formula; symmetry; case; theory; result; expt.
Ca2TeBr2; R3m; -; HSE06+D3; E_f -2.11 eV per atom; -
RuMg2H4; Cmcm, no. 63; Na replacing Mg (NaMg), 1 in every 16 substituted; r²SCAN+D3(BJ); "calculated widest DOS gap near the Fermi level E_F 1.028 eV; calculated E_gap (HOMO-LUMO) 0.000 eV"; -
Au3Zr2; I4/mmm, no. 139; -; r²SCAN; "unscreened Drude ħω_p 2.76 eV; minimum Drude plasma frequency over polarization directions 1.94 eV; position of the lowest plasmon resonance 12.27 eV; solar absorptivity of the opaque material 49 %; daylight transmittance of a 10 nm film 29 %; spectral width of the indefinite-permittivity range 0.00 eV"; -
NbIr4; I4/m; -; HSE; frequency of the lowest Γ-point optical mode (negative values denote imaginary frequencies) 105.8 cm-1; -
MnCu2Tl2Br6; C2/m, no. 12; -; HSE; magnitude of the largest Mn magnetic moment within atomic spheres 4.53 μB; -
monoclinic ThC2; -; -; DFT-LDA; "a 6.616 Å; cell parameter along the b axis 4.199 Å; lattice parameter c 6.603 Å; angle between the a and c axes 103.91 °"; a = 6.691, b = 4.231, c = 6.744 Å (monoclinic C2/c, powder, on the paper's own axes)
Ga5InP5As; P3m1, no. 156; -; GGA-PBEsol; "c13 38.74 GPa; c33 161.3 GPa; c44 40.74 GPa; ν_VRH 0.252; estimated Vickers hardness (empirical correlation) 6.990 GPa; longitudinal sound velocity v_l (polycrystalline) 5.580 km s⁻¹"; -
BaAg2Al6; P4/mmm; -; r²SCAN; "imaginary part of the interband dielectric function at 3 eV 12; imaginary part of the interband dielectric function at 5 eV 2.3"; -